Calculated properties

* intermetallic Ta2Re3 (space group R-3m, no. 166): PBEsol average volume per atom 15.7 Å³ per atom
* face-centered cubic Al: AM05 average volume per atom 16.1 Å³ per atom [lab value: volume = 16.60 Å³/atom (diffraction)]
* intermetallic LiNi (space group P-6m2, no. 187): r2SCAN average volume per atom 11.0 Å³ per atom
* lithium aluminum oxide LiAlO2 (space group P2/m, no. 10): r2SCAN average volume per atom 7.8 Å³ per atom [lab value: LiAlO2 (P41212): volume = 10.43 Å³/atom (345 K, diffraction)]
* CoAg3 (space group P-6m2), +1% biaxial strain in the (0001) plane: MACE-MPA-0 (machine-learned potential) average volume per atom 16.6 Å³ per atom
* BaICl (space group Pnma, no. 62): r2SCAN+D3 average volume per atom 34.5 Å³ per atom
* cubic GaAs, 0.5 GPa: PBE average volume per atom 23.8 Å³ per atom [lab value: GaAs (F-43m) at ambient pressure: volume = 22.59 Å³/atom (diffraction)]
* Zn2TeSe (space group P-4m2, no. 115): PBEsol average volume per atom 25.1 Å³ per atom